[HSE06] roquesite (copper indium sulfide), point defect Sb_In, 1 of 8 replaced: theoretical widest gap near the Fermi level = 0.976 eV, theoretical gap between filled and empty levels = 0.976 eV; vs experimental value: undoped CuInS2 (I-42d): band gap 1.5 eV (optical absorption and thermoreflectance)
[PET-OMat-S+D3(BJ) (machine-learned potential)] Sb6SeTe8 (C2/m, monoclinic): shear modulus (Hill average) = 14.99 GPa, Young's modulus (Hill average) = 37.97 GPa, Poisson's ratio (Hill average) = 0.266
[r2SCAN] Ca2Ni3IrGa4 (P-4m2, tetragonal): field gradient Vzz (Ca) = -0.42 ×10²¹ V/m², field gradient's asymmetry (Ca) = 0.09, quadrupole coupling size (Ca) = 0.416 MHz, highest NQR line (Ca) = 0.089 MHz
[r2SCAN] MoMnCo2 (Fm-3m, cubic): volume = 13 Å³ per atom
[evGW0@r2SCAN] BiSeBr (P21/m): theoretical band gap = 2.3 eV; vs experimental value: BiSeBr (Pnma): band gap 1.5 eV (experimental value quoted from Springer Materials)
[r2SCAN with HSE06 band edges] ZnGa2S4 (P-42m), Li on Zn's site, in the growth that favours it most (remark: further charges may be stable): formation energy with Fermi level at valence band top (charge 0) = 1.11 eV, formation energy with Fermi level at valence band top (charge -1) = 1.89 eV
[r2SCAN] V3Ni2Pd2As4 (Pm, monoclinic): plasma frequency = 1.79 eV, rms Fermi velocity = 1.94 ×10⁵ m/s, resistivity times mean free path = 33.9 ×10⁻¹⁶ Ω m², lowest plasma frequency = 1.21 eV, highest plasma frequency = 2.18 eV, resistivity times mean free path along best axis = 26.3 ×10⁻¹⁶ Ω m²
[r2SCAN+rVV10] Na8UO6 (R-3, rhombohedral): nearest neighbours (U–O) = 2.11 Å, nearest neighbours (Na–O) = 2.31 Å
[r2SCAN] La2PdAu2 (C2/m, monoclinic) (remark: metallic, and in good metals electrons carry most of the heat): bulk over shear modulus = 3.48, longitudinal sound speed = 2.92 km/s, transverse sound speed = 1.33 km/s, mean sound speed = 1.50 km/s, Debye temperature = 153 K, minimum lattice thermal conductivity = 0.36 W/(m K)
[r2SCAN] CaCdC2O6 (R-3): static dielectric constant = 9
[r2SCAN+U shifted to the HSE06 gap] Na2Li2NiF6 (P-31m, trigonal): refractive index at long wavelengths = 1.40, electronic permittivity = 1.97, refractive index at 589 nm = 1.41, birefringence at long wavelengths = 0.004, birefringence at 589 nm = 0.004, Abbe number = 91
[HSE06] 4H-SiC (P63mc), P on C's site next to interstitial N (remark: shallow levels aren't counted): highest stable charge = 2 e, lowest stable charge = 0 e
[r2SCAN+rVV10] K2Mg3GeAs4 (C222, orthorhombic): hole mass (along b) = 0.37 m_e, hole mass (along a) = 0.93 m_e, hole mass (along c) = 1.1 m_e
[r2SCAN+rVV10] MgHgTe2 (I-42d, tetragonal): elastic constant (C11) = 50.0 GPa, elastic constant (C12) = 35.3 GPa, elastic constant (C13) = 35.6 GPa, elastic constant (C33) = 51.8 GPa, elastic constant (C44) = 18.8 GPa, elastic constant (C66) = 18.5 GPa
[r2SCAN] Ba2Pd6SiSb (R-3m): interband ε2 (0.5 eV) = 20, interband ε2 (0.75 eV) = 29, interband ε2 (1 eV) = 28, interband ε2 (1.25 eV) = 12, interband ε2 (1.5 eV) = 17, interband ε2 (2 eV) = 14
[r2SCAN] PdPtBi (C2/m): states at Fermi level with spin-orbit coupling = 0.49 per eV per atom
[r2SCAN+rVV10] Sc3BSe6 (P1, triclinic): magnetic moment = 0.0 μB per atom
[HSE06] Zn2In2S5 (P63mc, hexagonal): theoretical band gap = 0.9 eV; vs experimental value: optical gap 2.65 eV (hexagonal, 77 K, from fundamental absorption edge)
[HSE06] MgV2P2O10 (C2/m), Fe substituting for V, 1 in 6: substitution energy = 4.9 eV
[r2SCAN+rVV10] InTi3S6 (P-3m1, trigonal): resistivity times mean free path along worst axis = 406 ×10⁻¹⁶ Ω m²
[r2SCAN] Sr3Mo2N6 (Imm2, orthorhombic), absolute temperature 300 K: frequency below which heat is carried (50%) = 60 cm-1, frequency below which heat is carried (90%) = 200 cm-1
[r2SCAN] Ti2Ni2In (P4/mbm): lattice constant a = 6.931 Å, lattice constant c = 3.075 Å, density = 7.374 g/cm³, mean distance to the nearest neighbour = 2.554 Å
[r2SCAN+rVV10] thorium diantimonide (P4/nmm, tetragonal): reflectance (450 nm) = 50 %, reflectance (550 nm) = 45 %, reflectance (633 nm) = 42 %, reflectance (650 nm) = 41 %
[r2SCAN+rVV10] PdSeBr (C2/m): theoretical smallest direct gap = 1.192 eV
[r2SCAN] LiMg2Pt5 (I4/mmm, tetragonal): states at Fermi level with spin-orbit coupling = 0.49 per eV per atom, cohesive energy with spin-orbit coupling = 4.52 eV/atom
[HSE06] monoclinic ZrO2 (P21/c), Cl on O's site next to N on O's site (remark: Cl_O–N_O(+5) may not be converged): transition level above valence band (+5/+3) = 1.34 eV, transition level below conduction band (+5/+3) = 3.87 eV
[LDA] MnAl4(110) surface (I4/m, tetragonal), thickness t = 8.8 Å: density of states within about 0.2 eV of the Fermi level = 0.589 states/eV per atom, spin polarisation near the Fermi level = -5.69 %, largest spin moment on one atom = 1.696 μB
[r2SCAN] Cu3Au3Ga (P63/m): formation energy = -0.1 eV per atom
[HSE06] Sr3MgPtO6 (R-3c), (01-12) surface, ending in O over Sr, from the bulk band edges: surface ionization energy = 5.5 eV
[r2SCAN] NbAl2 (Pmmn, orthorhombic): phonon-limited resistivity at 300 K = 18 μΩ cm
[r2SCAN] TaZn5 (Cmmm, orthorhombic): formation energy = 0.0 eV per atom
[r2SCAN] Li9La2As5 (P63mc, hexagonal): theoretical band gap = 1.3 eV